First-principles data

Hf2(CN2)N2 (space group P-3m1), holes; HSE06 + spin-orbit coupling; Seebeck coefficient (1e+18 cm⁻³ doping, 900 K): 749 uV/K; Seebeck coefficient (1e+19 cm⁻³ doping, 900 K): 550 uV/K; Seebeck coefficient (1e+20 cm⁻³ doping, 900 K): 353 uV/K; Seebeck coefficient (1e+21 cm⁻³ doping, 900 K): 166 uV/K
BaRh3B2 (space group P6/mmm), +2% biaxial strain in the (0001) plane; DFT-PBEsol; volume per atom: 14.2 Å³/atom
WCo3 (space group I4/mmm); DFT-r2SCAN; net magnetic moment μ: 0.54 μB per atom
CeAsS (space group Pnma); DFT-r2SCAN; avg. Bader charge (Ce): 1.79 e; avg. Bader charge (As): -0.52 e; avg. Bader charge (S): -1.26 e
CaSc2S4 (space group Pnma); DFT-r2SCAN; √⟨u_a²⟩ of S at 298 K: 0.091 Å; u_rms(S) along b at 298 K: 0.081 Å; root mean square atomic displacement (S, ∥ c, 298 K): 0.086 Å
CaYAuSe3 (space group P2_1/m); DFT-r2SCAN; L* value: 60; CIELAB red-green coordinate a*: 0.00; colour coordinate b*: -5; chroma C*: 5
ErBi2O4Br (space group P4/mmm), at 600 K; DFT-r2SCAN; median v_g of heat-carrying phonons along the κ_max direction: 2.0 km s⁻¹; median relaxation time of heat-carrying phonons along the highest-κ direction: 6.1 ps
Ac4Re6O19 (space group I23); DFT-r2SCAN; unsigned on-site spin magnetic moment (Re, w/ SOC): 0.40 μB
SrMg5 (space group P6/mmm), Mg-site Pb (6-fold site), 6.67% Pb; DFT-r2SCAN; average DOS within approximately ±0.4 eV of the Fermi level: 0.472 states/eV per atom
CaMg2RuH8 (space group P-3m1); DFT-r2SCAN; ΔE_hull: 20 meV atom⁻¹; E_coh: 3.01 eV/atom; ρ: 2.88 g/cc
Ti9Se2 (space group Pbam); DFT-r2SCAN; shear modulus μ: 55.8 GPa; elastic modulus: 145 GPa; Poisson's ratio ν: 0.29; ρ: 5.33 g/cc; bulk modulus: 116 GPa; universal anisotropic index: 0.34
ordered TiIn0.5Al0.5 (space group Pmmn); DFT-r2SCAN; max. atomic-sphere spin moment m_s: 0.80 μB; ΔE (lowest non-altermagnetic order minus lowest altermagnetic order): -6.9 meV per magnetic atom
Nb2Fe3Ir (space group R-3m); DFT-r2SCAN; density of states at the Fermi energy including spin-orbit interaction: 0.92 per eV per atom; cohesion energy calculated with SO coupling: 5.70 eV/atom
HgZn2SSe2 (space group Cm); DFT-PBEsol; lowest zone-center optical phonon frequency (negative if imaginary): 34.50 cm^-1; average κ_L at 300 K: 2.900 W/(m·K); mean κ_lat of the monoisotopic crystal at T = 300 K: 2.928 W/(m·K)
La2IrZn3Ge4 (space group P-4m2); DFT-r2SCAN; plasma frequency: 3.89 eV; rms electron group velocity at E_F: 5.01 ×10⁵ m/s; electrical resistivity times electron MFP: 17.9 ×10⁻¹⁶ Ω m²; min. plasma freq.: 3.17 eV; largest intraband plasma frequency: 4.20 eV; ρλ product along the best axis: 15.9 ×10⁻¹⁶ Ω m²
LiNb4O6 (space group Pmmm); DFT-r2SCAN; unscreened intraband plasma energy: 3.31 eV; lowest unscreened intraband plasma energy over electric-field directions: 3.20 eV; lowest plasmon energy: 12.92 eV; percentage of solar radiation absorbed by an opaque slab: 60 %; visible light transmittance of a 10 nm film: 36 %; width of the photon-energy range with hyperbolic dispersion: 0.00 eV
CuPS4 (space group C2/c); r2SCAN+rVV10; avg. Bader charge (Cu): 0.72 e; avg. Bader charge (P): 1.68 e; avg. Bader charge (S): -0.60 e
Pt5ZnGa2 (space group Cmmm); DFT-r2SCAN; shear modulus μ: 77.8 GPa; elastic modulus: 209 GPa; Poisson's ratio ν: 0.34; ρ: 16.7 g/cc; bulk modulus: 218 GPa; universal anisotropic index: 0.37
Lu5Sn3O (space group P6_3/mcm); DFT-r2SCAN; Lu 5d contribution to N(E_F) in states per eV per Lu atom: 0.47; Lu 4f contribution to N(E_F) in states per eV per Lu atom: 0.001; Sn 5s contribution to N(E_F) in states per eV per Sn atom: 0.004; Sn 5p contribution to N(E_F) in states per eV per Sn atom: 0.052; O 2p contribution to N(E_F) in states per eV per O atom: 0.034
Zn3P2O8 (space group P-1), -2.25% uniaxial strain along [010], other dimensions held; DFT-PBEsol; effective mass of electrons: 0.42 m0
LaAg3Zn (space group Cm); rev-vdW-DF2 (remark: doubtful: it includes the strain energy of another functional's geometry); formation energy: -0.22 eV/atom
Sc4Zn (space group C2/m), wavelength: 633, thickness: 10; DFT-r2SCAN; b* (yellowness/blueness): 1; chroma √(a*² + b*²): 2; fraction of incident solar radiation absorbed by a flat surface: 44 %; visible light transmission (VLT) at 10 nm film thickness: 29 %; width of the energy window where the principal components of Re ε differ in sign: 0.00 eV; difference in reflectivity between polarization directions at a wavelength of 633 nm: 3 points
magnesium tin nitride (MgSnN2) (space group Pna2_1), Sn antisite on the Mg site; DFT-HSE06 (remark: further charges may be stable); (2+/+) CTL below the CBM: 0.12 eV; (+/0) CTL above the VBM: 2.24 eV; (+/0) CTL below the CBM: 0.03 eV
Hf2Ru3Sn (space group P-3m1); DFT-PBEsol (remark: doubtful: the gap is so narrow that the bands may be inverted); orientationally averaged effective hole mass (harmonic average): 0.133 m0
Hf3CoIr2Bi3 (space group Imm2); DFT-r2SCAN; theoretical direct band gap: 0.28 eV
BaAcFe2O5 (space group P4/mmm); DFT-r2SCAN; ρ: 7.37 g/cc; E_hull (compound itself excluded from the hull): 38 meV atom⁻¹; E_coh: 5.75 eV/atom
Zr3N (space group P6_322); DFT-HSE06; volume per atom: 18.1 Å³/atom
Ni2AuSn2Sb2 (space group R-3m); DFT-r2SCAN; Ni 3d contribution to N(E_F) in states per eV per Ni atom: 0.50; Au 5d contribution to N(E_F) in states per eV per Au atom: 0.12; Sn 5s contribution to N(E_F) in states per eV per Sn atom: 0.12; Sn 5p contribution to N(E_F) in states per eV per Sn atom: 0.35; Sb 5s contribution to N(E_F) in states per eV per Sb atom: 0.11; Sb 5p contribution to N(E_F) in states per eV per Sb atom: 0.32
Cd2HgSe3 (space group Cc), +1.5% biaxial strain in the (001) plane; optPBE-vdW; energy difference ΔE with respect to the unstrained lattice: 2.627 meV atom⁻¹; mean in-plane normal stress in the tension-positive convention: 1.020 GPa
Ni15Te12O34Cl10 (space group P-1); r2SCAN+U; volume per atom: 15.0 Å³/atom [expt.: volume 14.78 Å³/atom (293 K, diffraction)]
Hg4In3 (space group P-1); DFT-r2SCAN; ρ: 10.30 g/cc; E_hull (compound itself excluded from the hull): 7 meV atom⁻¹; DOS(E_F): 0.40 per eV per atom
C24H20N2O12 (space group P-1); r2SCAN+rVV10; shear modulus μ: 9.2 GPa; elastic modulus: 24.3 GPa; Poisson's ratio ν: 0.33; ρ: 1.65 g/cc; bulk modulus: 14.6 GPa; universal anisotropic index: 13